{"compound": "CsCuZrSe3", "space_group": "Cmcm, orthorhombic", "method": "r2SCAN with spin–orbit coupling", "remark": "The undoped crystal's own electrons and holes change the coefficient by 10 μV/K or more up to 10¹⁹ per cm³ at 600 K and up to 10¹⁹ at 900 K, and the second set's often at heavier doping and lower temperature too. Those values hang on the gap, and on giving electrons and holes the same relaxation time. r2SCAN usually makes a gap too narrow. HSE06 gives these bands a gap of 0.95 eV", "intrinsic S at 300 K [uV/K]": 149, "intrinsic S at 600 K [uV/K]": 38}
{"compound": "Rb3Mn2InCl9", "space_group": "P-3m1", "method": "HSE06 hybrid DFT", "max. abs. magnetic moment per Mn atom (within atomic spheres) [Bohr magnetons]": 4.41, "max. abs. magnetic moment per In atom (within atomic spheres) [Bohr magnetons]": 0.28}
{"compound": "AsN2Se2", "space_group": "C2/m, monoclinic", "method": "r2SCAN+rVV10", "heat of formation [eV/atom]": 0.00}
{"compound": "CaSc2I6", "space_group": "P-1, triclinic", "method": "r2SCAN+rVV10 shifted to the HSE06 gap", "theoretical excess of the optical onset over the energy gap [eV]": 0.04, "direct absorption onset at α = 10 μm⁻¹ [eV]": 1.14, "linear absorption coefficient (direct transitions, 589 nm) [per μm]": 15, "ideal solar cell efficiency for a 0.5 μm thick absorber with direct absorption only [%]": 29.0}
{"compound": "K2Ca6Si4O15", "space_group": "P2/c", "system": "Ca vacancy, site 2e at 0 0.7 0.25", "method": "r2SCAN with HSE06 band edges", "remark": "further charges may be stable", "(−/2−) thermodynamic transition level above the valence band edge [eV]": 1.89, "(−/2−) thermodynamic transition level below the conduction band edge [eV]": 4.77}
{"compound": "Ta3SeI7", "space_group": "P6_3mc, hexagonal", "method": "r2SCAN+rVV10", "area-normalized exfoliation energy [meV Å⁻²]": 19.4, "E_exf per atom [meV/atom]": 88, "work function difference ΔΦ between the two faces of the monolayer [eV]": 0.91, "monolayer thickness t (top to bottom atomic plane) [Å]": 3.75}
{"compound": "ZB gallium arsenide", "system": "interstitial Li atom next to an In substitutional on Ga (Li(i)–In(Ga))", "method": "HSE06 hybrid DFT", "remark": "shallow levels aren't counted", "only stable charge state [e]": 1}
{"compound": "MgIr2O6", "space_group": "P4_2/mnm, tetragonal", "method": "r2SCAN meta-GGA", "volume scaling exponent of the magnetic moment": 2.64, "bulk modulus B [GPa]": 224}
{"compound": "SrGeAs2", "space_group": "C2/c, monoclinic", "method": "r2SCAN+rVV10", "shortest Ge–As distance [Å]": 2.40, "shortest Sr–As distance [Å]": 3.07}
{"compound": "Mg2Zn17", "space_group": "R-3m, rhombohedral", "method": "r2SCAN meta-GGA", "bandwidth of hyperbolic dispersion [eV]": 0.00, "C*_ab": 1, "lightness index L*": 91.3, "redness (a*)": 0.00, "yellowness (b*)": -1, "minimum plasma energy over polarizations [eV]": 6.00}
{"compound": "Y4HfPd15", "space_group": "P4/mmm, tetragonal", "method": "r2SCAN meta-GGA", "electronic density of states at the Fermi level N(E_F) [per eV per atom]": 0.27}
{"compound": "RbAgVTe3", "space_group": "P21/m", "method": "r2SCAN+rVV10", "average QTAIM atomic volume of Rb [Å³]": 28.3, "average QTAIM atomic volume of Ag [Å³]": 20.7, "average QTAIM atomic volume of V [Å³]": 11.9, "average QTAIM atomic volume of Te [Å³]": 38.9}
{"compound": "Mn2FeRu", "space_group": "Pmm2, orthorhombic", "system": "at a pressure of 4 GPa", "method": "r2SCAN meta-GGA", "a-axis length [Å]": 2.544, "cell length b [Å]": 3.973, "c [Å]": 4.349, "density [g/cc]": 10.08, "average distance from each atom to its closest neighbor [Å]": 2.448, "mean distance d_avg of the 12 nearest atoms from the Ru site [Å]": 2.506}
{"compound": "barium titanate", "space_group": "Amm2, orthorhombic", "system": "interstitial H atom (H(i))", "method": "DD-RSH-CAM", "remark": "further charges may be stable; By its imaginary polar vibration the perfect crystal would distort at 0 K, and these numbers are for the undistorted form", "(+/0) thermodynamic transition level above the valence band edge [eV]": 3.45}
{"compound": "Ba3LaInSe6", "space_group": "R-3c, rhombohedral", "method": "r2SCAN+rVV10", "cell volume per atom [Å3/atom]": 30.5}
{"compound": "Y2CoIrAl4", "space_group": "Amm2, orthorhombic", "method": "r2SCAN meta-GGA", "modulus of rigidity [GPa]": 51.1, "tensile modulus [GPa]": 131, "Poisson ratio": 0.28, "density [g/cc]": 6.06, "bulk modulus B [GPa]": 96.9, "A^U": 0.77}
{"compound": "W2O3(PO4)2", "space_group": "Pnma", "system": "C on O's site, site 4c at 0.33 0.25 0.52, in the growth that favours it most", "method": "r2SCAN with HSE06 band edges", "remark": "further charges may be stable", "formation energy in the +2 charge state with the Fermi level at the valence band maximum [eV]": -0.36, "formation energy in the +1 charge state with the Fermi level at the valence band maximum [eV]": 2.18, "formation energy in the 0 charge state with the Fermi level at the valence band maximum [eV]": 5.26, "formation energy in the -1 charge state with the Fermi level at the valence band maximum [eV]": 9.34}
{"compound": "K2MgV2O7", "space_group": "P42/mnm", "method": "r2SCAN meta-GGA", "energy above the convex hull [meV/atom]": 0.0, "atomization energy per atom [eV/atom]": 5.36, "density [g/cc]": 2.64}
{"compound": "TeSeO", "space_group": "P2_1/m, monoclinic", "method": "r2SCAN with spin–orbit coupling", "intrinsic Seebeck coefficient at 900 K with DOS scattering [uV/K]": -704}
{"compound": "Y2Ir2Ge", "space_group": "C2/c, monoclinic", "method": "r2SCAN meta-GGA", "bulk modulus [GPa]": 126}
{"compound": "Ba2Ca2Bi2Se", "space_group": "I4/mmm", "method": "HSE06 hybrid DFT", "theoretical band gap [eV]": 0.94}
{"compound": "M'-type yttrium tantalate", "system": "Ta self-interstitial (Ta(i))", "method": "r2SCAN with HSE06 band edges", "unpaired electron count at charge +5": 0.00, "unpaired electron count at charge +4": 1, "unpaired electron count at charge +3": 0.00, "unpaired electron count at charge +2": 1, "unpaired electron count at charge +1": 0.00, "unpaired electron count at charge 0": 1}
{"compound": "CoIrAg14", "space_group": "Cmmm, orthorhombic", "method": "PET-OMat-S (machine-learned potential)", "shear modulus (VRH average) [GPa]": 28.07, "Young's modulus (Voigt–Reuss–Hill average) [GPa]": 76.88, "ν_H": 0.369, "isotropic aggregate V_P [km s⁻¹]": 3.569, "polycrystalline transverse sound velocity [km s⁻¹]": 1.625, "Debye temperature (elastic) [K]": 211.3}
{"compound": "LiPt3B", "space_group": "P-62m, hexagonal", "method": "r2SCAN meta-GGA", "DOS(E_F) (with SOC) [per eV per atom]": 0.32, "SOC-corrected cohesive energy [eV/atom]": 5.17}
{"compound": "Al solute in Cu at 700 K", "method": "r2SCAN meta-GGA", "free energy of grain boundary segregation [eV]": -0.141, "E_seg at the most stable site [eV]": -0.232, "misfit volume ΔV [Å³]": 2.64}
{"compound": "coesite (silica)", "space_group": "C2/c, monoclinic", "system": "interstitial Cu atom (Cu(i))", "method": "r2SCAN with HSE06 band edges", "remark": "further charges may be stable", "unpaired electron count at charge +2": 1, "unpaired electron count at charge +1": 0.00, "unpaired electron count at charge -1": 0.00}
{"compound": "D022 MoNi3", "method": "r2SCAN meta-GGA", "heat of formation [eV/atom]": -0.03}
{"compound": "a-Al–Si–La–O–N (18.8 at.% Al, 13 at.% Si, 6.5 at.% La, 56.7 at.% O and 4.9 at.% N)", "method": "r2SCAN+rVV10", "remark": "a learned potential made the glass", "density [g/cc]": 3.61}
{"compound": "monazite-type CaSeO4", "space_group": "P21/c", "method": "r2SCAN meta-GGA", "conduction-band density-of-states effective mass [m_0]": 0.56, "effective density of states in the conduction band at 300 K [per cm³]": 1.1e+19, "energy difference between the first and second conduction bands [eV]": 1.11, "effective mass of a hole (m*_h) [m_0]": 9.3, "valence-band density-of-states effective mass [m_0]": 9.6, "effective density of states in the valence band at 300 K [per cm³]": 7.5e+20}
{"compound": "β-gallium oxide", "system": "Sn substitutional on Ga next to a Cl substitutional on O (Sn(Ga)–Cl(O))", "method": "PBE0", "remark": "at or just beyond a band edge in HSE06", "(2+/0) thermodynamic transition level above the valence band edge [eV]": 4.60, "(2+/0) thermodynamic transition level below the conduction band edge [eV]": 0.30}
{"compound": "rhombohedral boron nitride", "system": "at a pressure of 2 GPa", "method": "GFN1-xTB (tight binding)", "theoretical direct gap E_g,dir [eV]": 4.067, "expt.": "BN (hexagonal (layered), P63/mmc): smallest direct gap = 6.42 eV (film, 300 K, photocurrent excitation spectroscopy)"}
{"compound": "ordered Sr0.5Ca0.5NbO3", "space_group": "I-42m, tetragonal", "method": "r2SCAN meta-GGA", "density [g/cc]": 5.329, "average distance from each atom to its closest neighbor [Å]": 2.134, "a-axis length [Å]": 5.618, "c [Å]": 8.087, "mean distance d_avg of the 6 nearest atoms from the Nb site [Å]": 2.024}